C12H8CdN8S2 (P-1, Z = 1, 173 K, diffraction) | experimental | volume of the conventional unit cell 373.5 Å³
Tl2Ba2CuO6 (tetragonal Tl-2201, I4/mmm, 22 atoms per cell, single crystal, annealed in Ar, quenched from 813 K, Tc 65 K, single-crystal X-ray diffraction) | experimental | volume of the conventional unit cell 346 Å³